According to r²SCAN, tetragonal SrScAu (space group P4/nmm) (remark: metallic, and in good metals electrons carry most of the heat) has a Pugh's ductility index (B/G) of 3.02, a longitudinal wave velocity of 3.16 km/s, a v_t of 1.51 km/s, an average sound velocity of 1.70 km/s, a T_D of 166 K and a κ_L,min of 0.37 W/mK.
According to r2SCAN+U, trigonal NiRuSbO6 (space group P-31c) (at 300 K) has a 50% quantile of the κ_L-weighted phonon frequency distribution of 69 cm⁻¹ and a 90% quantile of the κ_L-weighted phonon frequency distribution of 192 cm⁻¹.
According to r2SCAN+rVV10, triclinic C33H24N4 (space group P1) has an energy separation ΔE to the next valence band of 0.14 eV.
At the r²SCAN level, Sc5HfZn4 (space group P4/mmm) shows an average interband contribution to Im(ε) in the 800–2500 nm range of 22.
At the r2SCAN+rVV10 level, a film of tetragonal NbP(001) on rhombohedral Ti2O3(01-12) shows a shortest distance across the interface of 2.13 Å.
In experiments on CaO2 (Pna21), a = 7.103, b = 3.594, c = 5.926 Å (synchrotron powder X-ray diffraction, on the paper's own axes). In experiments on CaO2 (I4/mmm), the density is 3.23 g/cm³. At the HSE06 level, orthorhombic CaO2 (space group Pna21) shows an a-axis length of 7.098 Å, a lattice constant b of 3.600 Å, a c-axis lattice parameter of 5.899 Å, a theoretical density of 3.176 g/cm3, a ⟨d_NN⟩ of 1.776 Å and a shortest nearest-neighbor distance of 1.476 Å.
According to r²SCAN, rhombohedral HgHfI6 (space group R-3) (remark: without LO-TO splitting) has an ω_max(Γ) of 145 cm⁻¹.
At the HSE06 level, tetragonal SrNiGa3 (space group I4mm) shows a near-Fermi-level density of states (DOS, window half-width ≈ 0.4 eV) of 0.386 states/eV per atom.
At the r²SCAN level, La3Si3Sb (space group Cmcm) shows a volume per atom of 26.1 Å³/atom.
At the r²SCAN level, hexagonal Eu3WO6Cl3 (space group P63/m) shows a principal EFG component V_zz at the Cl site of -3.66 ×10²¹ V/m², an EFG asymmetry parameter η at the Cl site of 0.13, a magnitude of the Cl quadrupole coupling constant of 7.24 MHz and a highest nuclear quadrupole resonance frequency of chlorine of 3.63 MHz.
According to r²SCAN, rhombohedral Pd3Te2Se6 (space group R-3) has an electron occupation of the 4d subshell per palladium atom of 9.0, an occupied Pd 4d band center relative to the Fermi level of -3.66 eV, an electron occupation of the 5s subshell per tellurium atom of 1.8, an occupied Te 5s band center relative to the Fermi level of -12.25 eV, an electron occupation of the 5p subshell per tellurium atom of 3.9 and an occupied Te 5p band center relative to the Fermi level of -4.23 eV.
At the PBE level, tarapacaite (K2CrO4) shows a theoretical lowest direct bandgap of 2.98 eV.
Experiment gives SiN (phase not stated) a refractive index of 2.2 (at 1550 nm, LPCVD film, nominal composition). At the r²SCAN level, orthorhombic SiN (space group Pnnm) shows an onset of the high-absorption region (α ≥ 10/μm) of 3.657 eV, an optical reflectance for 589 nm light of 15.51 %, a n at 589 nm of 2.300, a 589 nm extinction coefficient of 0.000, a n at 193 nm of 2.193 and a 193 nm extinction coefficient of 0.744.
At the r²SCAN level, orthorhombic Y2Sn (space group Pnma) shows a bare intraband plasma frequency ħω_p of 1.76 eV, a lowest unscreened intraband plasma energy over electric-field directions of 1.11 eV, a lowest volume plasmon energy E_p of 13.47 eV, a percentage of solar radiation absorbed by an opaque slab of 49 %, a T_lum (film thickness 10 nm) of 28 % and an energy width ΔE of the hyperbolic window of 0.00 eV.
At the r²SCAN level, tetragonal ScZrAl (space group P4/nmm) shows a bulk modulus of 85 GPa.
According to r²SCAN, orthorhombic AlAsO4 (space group Cmmm) (at 600 K) has a median v_g (heat carriers, lowest-κ direction) of 3.4 km/s and a median relaxation time of heat-carrying phonons along the lowest-κ direction of 4.2 ps.